formula	space group	case	functional	remark	result	experiment
tetragonal ZrPt$_{7}$	I4/mmm, no. 139	-	r²SCAN	-	zirconium 4d density of states at the Fermi energy per eV per zirconium atom 0.14; platinum 5d density of states at the Fermi energy per eV per platinum atom 0.99	-
orthorhombic CdVO$_{3}$	Pnma, no. 62	at 600 K	r²SCAN+U	-	κ$_{lat}$ (a axis) 1.5 W/(m·K); lattice thermal conductivity along [010] 2.9 W/(m·K); LTC along the c-axis 1.4 W/(m·K)	-
orthorhombic Cr$_{5}$B$_{4}$	Pmmn, no. 59	-	r²SCAN	-	magnetic moment per atom 0.0 μB/atom	-
rhombohedral CoAuS$_{2}$	R$\bar{3}$m, no. 166	at 600 K	r²SCAN	-	heat-carrier mean free path (median) 30 nm; thermal-conductivity-weighted median phonon group velocity 3.3 km s⁻¹; median lifetime of heat-carrying phonons 8.4 ps	-
rhombohedral InSnTe	R$\bar{3}$m, no. 166	-	r²SCAN+rVV10	-	average volume per atom 36 Å³/atom	-
MoN	P63/mmc	at 3 GPa	PET-OMat-S (machine-learned potential)	-	average volume per atom 10 Å³/atom	MoN (P63mc) at ambient pressure: volume 10.01 Å³/atom (diffraction)
HfPt2Zn2	Fddd	-	r²SCAN	-	Fermi-level DOS including spin-orbit effects 0.16 per eV per atom; cohesive energy per atom with spin-orbit coupling (SOC) 4.60 eV atom⁻¹	-
triclinic TlGeF$_{2}$Br	P$\bar{1}$, no. 2	neutral bromine vacancy, 30-atom cell, from the pure elements	LDA	doubtful: it includes the strain energy of another functional's geometry	formation energy 3.5 eV	-
orthorhombic CaZn$_{2}$GaGe	Imm2, no. 44	-	r²SCAN	-	real permittivity ε′ at 633 nm 8.9; ε″(633 nm) 23	-
Sc2RhCuGa4	Amm2	-	r²SCAN	-	ω$_{p}$ 3.9 eV; rms electron speed at E$_{F}$ 0.49 ×10⁶ m/s; ħω_ln 15 meV; λ-weighted rms phonon frequency √⟨ω²⟩ 18 meV; λ⟨ω²⟩ 120 meV²; phonon energy at which the cumulative electron-phonon coupling λ(ω) reaches half its total 16 meV	-
AlTa7N8	Fm-3m	-	r²SCAN	-	formation energy from the elements -1.0 eV atom⁻¹	-
BaSn2I6	R-3m	-	r²SCAN	-	directional harmonic mean hole mass ⟨1/m$_{h}$*⟩⁻¹ 1.515 mₑ	-
pirquitasite (silver zinc tin sulfide)	I$\bar{4}$, no. 82	silver-on-zinc antisite, in the growth that favours it most	r²SCAN with HSE06 band edges	further charges may be stable	formation energy (E$_{F}$ = E$_{g}$/2) 0.30 eV	-
Au3InAl	P21/m	-	r²SCAN	-	real permittivity ε′ at 633 nm -22; ε″(633 nm) 19	-
Ge3Si4C3	R3m	-	SCAN+rVV10	doubtful: it includes the strain energy of another functional's geometry	formation energy from the elements 0.5 eV atom⁻¹	-
monoclinic Ba$_{3}$Zn$_{2}$Si$_{4}$	C2/m, no. 12	-	r²SCAN	-	shear modulus 41.6 GPa; Young's modulus E 99.1 GPa; Poisson ratio 0.19; density 4.61 g/cm3; B 53.1 GPa; universal anisotropy 0.09	-